Calculated properties

r²SCAN+U run on CaNi₃(CO₃)₄ [R32] finished: mean Bader basin volume (Ca) = 11.9 Å³, mean Bader basin volume (Ni) = 8.9 Å³, mean Bader basin volume (C) = 2.9 Å³, mean Bader basin volume (O) = 12.5 Å³
r²SCAN run on SrBi2InO6 [R3] finished: electrons per atom (filled shells, Bi 6s) = 1.6, band centre from the Fermi level (filled shells, Bi 6s) = -9.12 eV, electrons per atom (filled shells, Bi 6p) = 1.3, band centre from the Fermi level (filled shells, Bi 6p) = -4.55 eV, electrons per atom (filled shells, In 5s) = 0.6, band centre from the Fermi level (filled shells, In 5s) = -5.81 eV
r²SCAN run on Sc2GaSn [P21/m] finished: colour CIELAB (L*) = 73, colour CIELAB (a*) = 0.00, colour CIELAB (b*) = 3, colour CIELAB (C*) = 3
r²SCAN run on Na₇C₈S₃ [Pmm2] finished: magnetic moment = 0.00 μB/atom
r²SCAN+U run on Ba2Mn(AsO4)2 [P-1] finished: largest spin moment within a sphere = 4.17 μB
PBEsol run on TiCoNiAl₂ [Pc], 2:2 superlattice finished: density of states within about 0.4 eV of the Fermi level = 0.912 states/eV per atom, spin polarisation near the Fermi level = -9.27 %, largest spin moment on one atom = 0.736 μB
r²SCAN+U run on Hg₂Co₃O₈ [P1̄] finished: formation energy = -0.75 eV/atom
r²SCAN run on thiogallate-type CdAl₂S₄ finished: calculated band gap = 3.36 eV [lab value: band gap = 3.82 eV (single crystal, 295 K, transmittance and reflectance)]
r²SCAN run on half-Heusler NbRuSb [F-43m], (111) surface, ending in Nb over Ru finished: work function = 3.40 eV
r²SCAN+rVV10 run on Cs₂PdBr₄Cl₂ [I4/mmm] finished: electron density of states mass = 1.0 m_e, effective density of conduction states at 300 K = 2.6e+19 per cm³, distance to the next conduction band = 0.78 eV, hole mass = 1.2 m_e, hole density of states mass = 2.7 m_e, effective density of valence states at 300 K = 1.1e+20 per cm³
HSE06 run on KMn₆(P₃O₁₀)(P₂O₇)₂ [P2₁/m] finished: sizes of the largest moments within atomic spheres (Mn) = 4.28 μB
r²SCAN+rVV10 run on TlInGa2Cl8 [P-3] finished: distance to the next valence band = 1.20 eV
r²SCAN+rVV10 run on AlH2Cl3 [Cmcm] finished: electron mass (along c) = 0.50 m_e, electron mass (along a) = 0.80 m_e, electron mass (along b) = 4.1 m_e
r²SCAN run on Mo₂FeCoIrPt₃ [P4mm] finished: density = 15.71 g/cm³, energy above competing phases = 88 meV/atom, cohesive energy = 5.85 eV/atom, states at Fermi level = 0.57 per eV per atom
a dielectric-dependent hybrid + SOC run on β-Al₁.₂₅In₀.₂₅Ga₀.₅O₃/β-Al₀.₇₅In₀.₂₅GaO₃ heterostructure, pseudomorphic on β-Al₁.₂₅In₀.₂₅Ga₀.₅O₃(001) finished: electron barrier from the first layer into the second = -0.224 eV, calculated first layer's gap = 5.997 eV, calculated second layer's gap = 5.581 eV
dielectric-dependent PBE0 run on amorphous Lu0.9Ti0.1O1.55 on GaN (remark: a learned potential made the glass) finished: calculated insulator gap = 5.67 eV
r²SCAN+rVV10 run on Sr3PtSb2 [Pnma] finished: energy above hull = 14 meV/atom, cohesive energy = 4.08 eV/atom, density = 6.19 g/cm³, formation energy with spin-orbit coupling = -1.145 eV/atom
r²SCAN+rVV10 run on LaNi4Bi12 [Im-3], (310) surface, no spin finished: work function = 4.14 eV
HSE06 run on cubic Ca₂Ge, Ca vacancy finished: transition level below conduction band (+2/0) = 0.64 eV, transition level above valence band (0/-1) = 0.51 eV, transition level below conduction band (0/-1) = 0.52 eV
r²SCAN+rVV10 run on C₃₂H₃₄Cl₄O₆W₂ [P1̄] finished: hole mass (along a) = 34 m_e
B3LYP run on defect chalcopyrite CdGa₂S₄ finished: calculated band gap = 3.27 eV [lab value: band gap = 3.44 eV (single crystal, photoelectric measurements)]
r²SCAN run on KPdF6 [R-3m] finished: elastic constant (C11) = 46.9 GPa, elastic constant (C12) = 20.8 GPa, elastic constant (C13) = 10.8 GPa, elastic constant (C33) = 48.0 GPa, elastic constant (C44) = 7.5 GPa, elastic constant (C14) = -1.7 GPa
r²SCAN+rVV10 with HSE06 band edges run on Au₂(SeO₃)₂(SeO₄) [Cmc2₁], S-for-O substitution, 8b site (0.08, 0.04, 0.18), in equilibrium with the compound's decomposition products finished: formation energy with Fermi level at valence band top (charge +1) = 5.92 eV, formation energy with Fermi level at valence band top (charge 0) = 6.81 eV
r²SCAN+rVV10 run on RbNaPa₂S₅ [I4/mcm] finished: quadrupole coupling size (Na) = 4.02 MHz, highest NQR line (Na) = 2.01 MHz